According to lab measurements, CeSI (Pbca, Z = 8, source's Pcab axes a and b swapped to Pbca) has a cell volume V of 748.3 Å³.
In the laboratory, FeS2 (Pa-3, 12 atoms per cell, 295 K, diffraction) shows a cell volume V of 159 Å³.
In the laboratory, Cs2ZrCu3F12 (R-3m, hexagonal axes, Z = 3, 295 K) shows a cell volume V of 909.9 Å³.
According to lab measurements, BH13C6NF3 (P212121, Z = 4, 143 K, diffraction) has a cell volume V of 811 Å³.